Computed values

With DFT-r2SCAN, we obtain for ZnInGa in P4/nmm a shear modulus of 12.5 GPa, an elastic modulus of 34.9 GPa, a Poisson's ratio ν of 0.40, a mass density of 7.08 g/cm^3, a bulk modulus of 55.7 GPa and a universal anisotropy index (5G_V/G_R + K_V/K_R − 6) of 0.59.

With DFT-r2SCAN, we obtain for monoclinic Y6GeTe2S3 in C2/m a reflectance at 450 nm of 28 %, a reflectance at 550 nm of 26 %, a reflectance at 633 nm of 33 % and a reflectance at 650 nm of 34 %.

Calculations on monoclinic SrCaSb2As2 in Pm with DFT-HSE06 yield a calculated E_gap with SO coupling of 0.00 eV.

Calculations on Sr5Si2Bi in I4/mcm with DFT-r2SCAN yield a shear modulus of 25.8 GPa, an elastic modulus of 61.9 GPa, a Poisson's ratio ν of 0.20, a mass density of 4.29 g/cm^3, a bulk modulus of 33.8 GPa and a universal anisotropy index (5G_V/G_R + K_V/K_R − 6) of 0.15.

With DFT-PBEsol, we obtain for Pd_{Cu} in stannite-type Cu2HgSiTe4 (1 in every 8 substituted) a substitution energy E_sub of 0.14 eV.

With DFT-r2SCAN, we obtain for orthorhombic Ba(H2PO4)2 in Pccn a band gap pressure coefficient of 94.9 meV/GPa, a calculated volumetric deformation potential of the energy gap of -3.19 eV, a calculated logarithmic volume derivative of the minimum direct bandgap of -3.19 eV and a bulk modulus of 33.6 GPa.

Calculations on tetragonal LiGe in I4_1/a with HSE06+SOC yield an intrinsic S_aa(300 K) of -9 μV K⁻¹, an intrinsic S_aa(600 K) of -8 μV K⁻¹, an intrinsic S_aa(900 K) of 0 μV K⁻¹, an undoped thermopower at 300 K with ∇T along c of 2 μV K⁻¹, an undoped thermopower at 600 K with ∇T along c of -2 μV K⁻¹ and an undoped thermopower at 900 K with ∇T along c of -2 μV K⁻¹.

Calculations on ZrAg2Zn9 in R-3m with DFT-r2SCAN yield a ħω_p (intraband, unscreened) of 2.96 eV, a smallest principal Drude plasma energy ħω_p of 2.78 eV, a lowest volume plasmon energy E_p of 12.18 eV, a solar absorptance α_s (opaque) of 40 %, a luminous transmittance of a 10 nm thick film of 18 % and a bandwidth of hyperbolic dispersion of 0.00 eV.

Calculations on Tl3FeCl5 in I422 with r2SCAN+U+rVV10 shifted to the HSE06 gap yield an ordinary refractive index at 589 nm of 2.13 and a n (E ∥ c, λ = 589 nm) of 2.09.

Calculations on orthorhombic SrMgGe3 in Cmcm with DFT-r2SCAN yield a shear modulus of 24.0 GPa, an elastic modulus of 62.0 GPa, a Poisson's ratio ν of 0.29, a mass density of 4.67 g/cm^3, a bulk modulus of 49.3 GPa and a universal anisotropy index (5G_V/G_R + K_V/K_R − 6) of 0.68.

With r2SCAN+rVV10, we obtain for rhombohedral Tl4PbBr6 in R-3c an EFG tensor eigenvalue V_zz for Pb of -0.95 ×10²¹ V/m², an EFG asymmetry parameter η at the Pb site of 0.00, an EFG tensor eigenvalue V_zz for Br of 8.10 ×10²¹ V/m², an EFG asymmetry parameter η at the Br site of 0.49, a magnitude of C_Q(Br) of 60.5 MHz and a highest pure quadrupole resonance frequency of bromine of 31.4 MHz.

With r2SCAN+U, we obtain for triclinic La2CuNiO6 in P-1 a ΔH_f of -2.39 eV atom⁻¹.

With DFT-r2SCAN, we obtain for monoclinic KOH (potassium hydroxide) in P2_1/c a K/G of 2.78, a longitudinal sound velocity of 4.38 km/s, a transverse sound velocity of 2.16 km/s, an average acoustic velocity of 2.42 km/s, a Θ_D of 302 K and an amorphous limit of the lattice thermal conductivity of 0.85 W/(m·K).

Calculations on p-type conduction in orthorhombic SrIn in Fdd2 with HSE06+SOC yield a max. power factor/τ (T = 300 K) of 7.5 ×10¹⁰ W/(m K² s), a max. power factor/τ (T = 600 K) of 13 ×10¹⁰ W/(m K² s) and a max. power factor/τ (T = 900 K) of 8.1 ×10¹⁰ W/(m K² s).

With r2SCAN+rVV10, we obtain for Ba3V2S7 in P63 an energy above hull (E_hull) of 0.0 meV atom⁻¹, a crystal binding energy relative to isolated atoms of 5.01 eV atom⁻¹ and a mass density of 3.86 g/cm^3.

Calculations on tetragonal GeB2Te in I-42d with DFT-r2SCAN yield a mass density of 5.71 g/cm^3, an energy above the lowest-energy combination of other phases of 377 meV atom⁻¹ and a crystal binding energy relative to isolated atoms of 4.29 eV atom⁻¹.

With mBJ, we obtain for orthorhombic BaHgS2 in Pmc2_1 (geometry: r2SCAN-rVV10) a calculated lowest direct bandgap of 1.91 eV.

Calculations on tetragonal In5P2As3 in I-4m2 with DFT-HSE06 yield a calculated minimum direct band gap of 0.713 eV. When In5P2As3 (alloy, F-43m) is measured, the band gap is 0.79 eV (film, 77 K, photoluminescence).

With DFT-r2SCAN, we obtain for tetragonal Ca2MgCrO6 in I4/m a volume per atom of 10.7 Å³/atom.

With DFT-r2SCAN, we obtain for orthorhombic Na3NpO4(OH)2 in Fdd2 a Raman shift of the strongest line of 737 cm^-1, a % of total integrated Raman intensity in the dominant peak of 32, an absolute Raman scattering efficiency of the strongest line of 310 ×10⁻⁹ per cm per sr, a sum of the scattering efficiencies of all Raman lines of 970 ×10⁻⁹ per cm per sr and an average electronic dielectric constant of 2.87.

Calculations on orthorhombic ScNbPt2Sn2 in Pmn2_1 with DFT-r2SCAN yield a calculated minimum direct band gap with spin-orbit coupling of 0.91 eV.

With LAK, we obtain for tetragonal LaIr2Zn2B in P4/mmm a volume per atom of 17.0 Å³/atom.

With DFT-r2SCAN, we obtain for FeTa3S6 in P6322 a D(E_F) of 0.32 per eV per atom.

With DFT-r2SCAN, we obtain for orthorhombic CaPtOF2 in Pmmm a volume per atom of 13.4 Å³/atom.

Calculations on In_{Sn} in a sheet of SnAt2 (1 in every 12 substituted) with DFT-HSE06 yield an ionization energy of 5.30 eV.

With DFT-r2SCAN, we obtain for LiAlAs2O7 in C2 an elastic constant C11 of 191 GPa, an elastic constant C12 of 66.3 GPa, an elastic constant C13 of 92.3 GPa, an elastic constant C22 of 191 GPa, an elastic constant C23 of 76.8 GPa and an elastic constant C33 of 251 GPa.

Calculations on tetragonal Zr4N2O5 in I4cm with DFT-r2SCAN yield a hole effective mass (harmonic mean over directions) of 1.696 m_0.

With r2SCAN+U, we obtain for Na4NiRuO6 in C2 an effective electron mass at 9° to the ab-plane normal of 9.1 m_0 and an electron effective mass m_e* along the b direction of 13 m_0.

Calculations on Te_{Cd} in rhombohedral MgCd4Te5 in R3m (Wyck. 3a, frac. coords. 0 0 0.4) with r2SCAN+rVV10 with HSE06 band edges (remark: further charges may be stable) yield a ZPL energy for hole capture by the -2 charge state of 1.18 eV, a reorganisation energy λ for hole capture by a centre of charge -2 of 0.39 eV, an average phonon energy for hole capture in charge state -2 of 16 meV, a Huang–Rhys factor (lower bound) for hole capture in the -2 charge state of 24.7, a classical energy barrier for hole capture by multiphonon emission at charge -2 of 0.40 eV and a luminescence band maximum for radiative capture of a hole by the defect with charge -2 of 0.79 eV.

With r2SCAN+D3(BJ), we obtain for Ca_{i}^{0} in rhombohedral CaPS3 in R-3 (supercell of 40 atoms) (remark: doubtful: the moment doesn't fit the electron count, so bands are partly filled on this k-mesh) a total magnetization of the cell of 1.111 μ_B and a maximum spin magnetic moment on a single atom of 0.027 μ_B.

With r2SCAN+rVV10 with HSE06 band edges, we obtain for Al_{Zn} in orthorhombic CsHoZnTe3 in Cmcm (remark: 4f levels left out) a trap level E_t − E_v (-/+) of 1.90 eV and a trap depth E_c − E_t (-/+) of 0.18 eV.

Calculations on K_{Ba} in monoclinic BaHI3O9 in P2_1/c with r2SCAN with HSE06 band edges yield a no. of unpaired electrons for defect charge +1 of 0.00, a no. of unpaired electrons for defect charge 0 of 1 and a no. of unpaired electrons for defect charge -1 of 0.00.